DFT results

formula  symmetry  case  method  remark  result  lab value
RhAuCuZn  Pmmm  -  SevenNet-l3i5 (machine-learned potential)  without LO-TO splitting  highest-frequency Γ mode without LO–TO splitting 188 1/cm  -
YNiBN  P4/nmm  -  r2SCAN  -  C11 304 GPa; C12 151 GPa; C13 112 GPa; C33 386 GPa; C44 110 GPa; C66 156 GPa  -
silver copper oxide AgCu<sub>2</sub>O<sub>4</sub>  C2/c  copper-site cadmium, substituted fraction x = 1/8  r2SCAN  -  a 7.785 Å; lattice constant b 10.32 Å; c-axis lattice parameter 5.546 Å; average distance from the dopant site to its 4 nearest neighbors 2.154 Å; relative change in mean atomic volume 2.875 %  -
LiAsF<sub>6</sub>  Fm-3m  -  PBEsol  without LO-TO splitting  highest-frequency Γ mode without LO–TO splitting 671 1/cm  LiAsF6 (R-3): highest zone-centre phonon = 712 cm⁻¹ (powder, infrared absorption)
cesium sodium chromium sulfide CsNa<sub>2</sub>CrS<sub>4</sub>  I-42m  -  HSE06  -  theoretical minimum direct band gap 1.64 eV  -
Sr<sub>3</sub>V<sub>2</sub>H<sub>2</sub>O<sub>5</sub>  Immm  -  GW (G0W0 from r2SCAN)  -  theoretical minimum direct band gap 1.86 eV; theoretical band gap with SOC 1.74 eV; quasi-particle pole strength at the valence band top 0.69; quasiparticle residue at the bottom of the conduction band 0.71  -
Sr3Au4Ge4  Immm  -  r2SCAN  -  resistivity–mean free path product along the worst axis 29.1 ×10⁻¹⁶ Ω m²  -
Co21B6Sb2  Fm-3m  -  r2SCAN  -  V<sub>zz</sub> at the B nucleus 0.39 ×10²¹ V/m²; B quadrupolar asymmetry parameter η<sub>Q</sub> 0.00; B quadrupolar coupling magnitude 0.385 MHz; highest nuclear quadrupole resonance frequency of boron 0.193 MHz; V<sub>zz</sub> at the Sb nucleus 0.00 ×10²¹ V/m²  -
titanium rhodium arsenide TiRhAs  F-43m  p-type conduction  r2SCAN + spin-orbit coupling  The undoped crystal's own electrons and holes change the coefficient by 10 μV/K or more up to 10¹⁸ per cm³ at 900 K, and the second set's often at heavier doping and lower temperature too. Those values hang on the gap, and on giving electrons and holes the same relaxation time. r2SCAN usually makes a gap too narrow. HSE06 gives these bands a gap of 1.59 eV  (PF/τ)_max (300 K, abs(S) ≥ 100 μV/K) 13 ×10¹⁰ W/(m K² s)  -
GeVO<sub>4</sub>  I4<sub>1</sub>md  -  r2SCAN+U  -  average phonon frequency of the Ge atoms 270 1/cm; average phonon frequency of the V atoms 312 1/cm; average phonon frequency of the O atoms 497 1/cm  -
zirconium niobium nitride ZrNbN  P4/nmm  -  r2SCAN  -  K<sub>0</sub> 208 GPa  -
ScGa/Si (110) Schottky junction  -  -  r2SCAN  -  interfacial energy -0.56 J/m²  -
cesium dysprosium chloride Cs<sub>2</sub>DyCl<sub>5</sub>  Pnma  (100) facet, outermost layer 2 Cl, subsurface Cs, Cl, Dy and Cs, from the bulk band edges  HSE06  4f levels left out  surface ionization energy 7.89 eV  -
Nb-W compound Nb<sub>3</sub>W<sub>5</sub>  Im-3m  -  r2SCAN  -  ratio of the two largest principal plasma energies (smaller/larger) 1; flat-surface solar absorptance 35 %; visible light transmittance of a film 200 nm thick 0.00 %; plasmonic quality factor −ε<sub>1</sub>/ε<sub>2</sub> at 555 nm 0.00; reflectance R at λ = 555 nm 54 %; reflectance difference between polarizations at 555 nm 0 points  -
Cu2(OH)3Cl  Pnma  -  r2SCAN  -  density of states effective mass for electrons 6.9 m_e; N<sub>C</sub> (300 K) 4.5e+20 cm⁻³; energy offset of the next same-spin conduction band 0.00 eV; effective mass of holes 7.3 m_e; m*<sub>DOS</sub>,h 11 m_e; effective density of states in the valence band at 300 K 8.7e+20 cm⁻³  -
cinnabar-type HgO  -  +3% biaxial strain parallel to (11-20)  HSE06+D3(BJ)  -  theoretical E<sub>g</sub> (direct) 2.974 eV; total energy per atom referenced to zero strain 5.733 meV per atom; average of the two in-plane principal stresses (tension taken as positive) 1.797 GPa  -
Zn<sub>2</sub>SiO<sub>4</sub>  I-42m  at 300 kelvin  r2SCAN  -  3rd-order/2nd-order force ratio in percent for thermal displacements with classical statistics 15; % of heat-carrying phonon scattering from 4ph processes 9; coherence contribution to lattice thermal conductivity in percent 1  -
V-W-Mn compound V<sub>5</sub>W<sub>4</sub>Mn  P4/mmm  -  r2SCAN  -  mass per unit volume 12.2 g/cm^3  -
Ba<sub>5</sub>Os<sub>2</sub>O<sub>9</sub>Br<sub>2</sub>  P6<sub>3</sub>/mmc  -  r2SCAN  -  mean atoms-in-molecules (AIM) basin volume for Ba 24.8 Å^3; mean atoms-in-molecules (AIM) basin volume for Os 10.6 Å^3; mean atoms-in-molecules (AIM) basin volume for O 14.0 Å^3; mean atoms-in-molecules (AIM) basin volume for Br 44.1 Å^3  -
NaZr<sub>2</sub>(AsO<sub>4</sub>)<sub>3</sub>  R-3c  -  r2SCAN  -  shear elastic modulus 41 GPa; Young's modulus E 106 GPa  -
Sc-Zr-Zn compound Sc<sub>2</sub>Zr<sub>3</sub>Zn<sub>2</sub>  R3m  -  HISS  -  volume 20.9 Å3/atom  -
YCrS3  Pnma  at 300 K  r2SCAN  -  phonon thermal conductivity 3.0 W/m·K; κ<sub>L</sub> (isotopically pure) 3.0 W/m·K; lattice thermal conductivity at a grain size of 100 nm 2.3 W/m·K; phonon thermal diffusivity D<sub>ph</sub> 1.5 mm²/s; volumetric specific heat at constant volume 1.96 MJ/(m³ K); heat-capacity-weighted anharmonic linewidth-to-frequency ratio in percent 1.6  -
calcium aluminum silicide CaAl<sub>2</sub>Si<sub>2</sub>  P-3m1  -  r2SCAN  may be too low, without LO-TO splitting  highest phonon frequency ω<sub>max</sub> 401 1/cm  -
KCN<sub>4</sub>HO<sub>5</sub>  Cc  -  r2SCAN  -  V<sub>zz</sub> at the K nucleus -1.89 ×10²¹ V/m²; K quadrupolar asymmetry parameter η<sub>Q</sub> 0.74; K quadrupolar coupling magnitude 2.76 MHz; highest nuclear quadrupole resonance frequency of potassium 1.50 MHz; V<sub>zz</sub> at the C nucleus 2.41 ×10²¹ V/m²; C quadrupolar asymmetry parameter η<sub>Q</sub> 0.97  -